compound & method & volume of the unit cell [Å³] \\
\hline
FeSnF6 (R-3, hexagonal axes, 24 atoms per cell, diffraction) & experiment & 338.2 \\
Zn2TiO4 (spinel, Fd-3m, Z = 8, inverse spinel) & experiment & 607 \\
NbC (NaCl type, Fm-3m, Z = 4) & experiment & 87.53 \\
Ho(OH)3 (hexagonal, P63/m, Z = 2) & experiment & 119 \\
Zn2TiO4 (spinel, Fd-3m, Z = 8) & experiment & 594.8 \\
CuInS2 (I-42d, Z = 4, powder X-ray diffraction) & experiment & 340.6 \\
TeF6 (cubic, Im-3m, 14 atoms per cell, 233 K) & experiment & 253.6 \\
Na3GdC3O9 (Ama2, 64 atoms per cell, 293 K, diffraction) & experiment & 776.8 \\
C4H5NO3 (P1, 26 atoms per cell, 293 K, diffraction) & experiment & 250.3 \\
V3Sb (Pm-3n, Z = 2, diffraction) & experiment & 117.6 \\
Ta4GaSe8 (F-43m, 52 atoms per cell, 293 K, diffraction) & experiment & 1111 \\
GdMg2 (Fd-3m, Z = 8, diffraction) & experiment & 625 \\
ZnSe (zincblende, F-43m, 8 atoms per cell) & experiment & 182.7 \\
SrFe12O19 (M-type hexagonal, P63/mmc, 64 atoms per cell) & experiment & 691.6 \\
NaSmSe2 (α-NaFeO2 type, R-3m, Z = 3, hexagonal axes) & experiment & 318.1 \\
TiC (Fm-3m, 8 atoms per cell, polycrystal, X-ray diffraction) & experiment & 80.95 \\
C10H8Br2N2Pb (C2/m, 46 atoms per cell, 293 K, diffraction) & experiment & 639.9 \\
VMoO5 (P4/n, 14 atoms per cell) & experiment & 186.2 \\
Ba3Yb2TeO5 (P4/mmm, 11 atoms per cell, 180 K, diffraction) & experiment & 223.7 \\
NaZnFe2P3O12 (P212121, 76 atoms per cell, 293 K, diffraction) & experiment & 943.2 \\
C9H4BN2O2 (P-1, 36 atoms per cell, 173 K, diffraction) & experiment & 419.2 \\
Pb5(PO4)3Cl (pyromorphite, P63/m, 42 atoms per cell) & experiment & 633.5 \\
FeC2O6N10H12 (P-1, 31 atoms per cell, 273 K, diffraction) & experiment & 304.1 \\
Zn4P6N12S (cubic, I-43m, Z = 2) & experiment & 552.2 \\
YSi3Ni (Cmmm, Z = 4, single crystal, single-crystal X-ray diffraction) & experiment & 327.1 \\
CsCoF4 (I-4c2, Z = 20, diffraction) & experiment & 1989 \\
CeO2 (fluorite, Fm-3m, Z = 4, powder, calcined at 900 °C, XRD) & experiment & 158.5 \\
TmZn (CsCl type, Pm-3m, 2 atoms per cell, 298 K) & experiment & 43.47 \\
SiC (2H (wurtzite), P63mc, Z = 2) & experiment & 41.49 \\
Sn (βSn, I41/amd, 4 atoms per cell, in Ni-P-Sn multiphase sample, may dissolve Ni, XRD) & experiment & 108.2 \\
Ag2S (γ (high-temperature fcc), Fm-3m, Z = 4, 923 K, refined composition Ag-deficient, about Ag1.7S, high-temperature XRD) & experiment & 248 \\
Ag2PS3 (P21/c, 72 atoms per cell, diffraction) & experiment & 1506 \\